Within SOGGA, MgCdSe2 in R3m is found to have a cell volume per atom of 26.9 Å^3/atom.

Within r²SCAN+rVV10, C₁₂H₈Br₂N₄Ni in Fdd2, orthorhombic is found to have a cell volume per atom of 12.2 Å^3/atom.

orpiment (As2S3) in P21/c was studied in PET-MAD (a learned potential that was trained on r²SCAN), at its own relaxed structure and not DFT's, where its cell volume per atom equals 26.1 Å^3/atom. Measurements on it find a volume of 23.14 Å³/atom (diffraction).

Within DFT-r2SCAN, TlIn₈Pb₂ in I4/mmm, tetragonal is found to have a cell volume per atom of 27.6 Å^3/atom.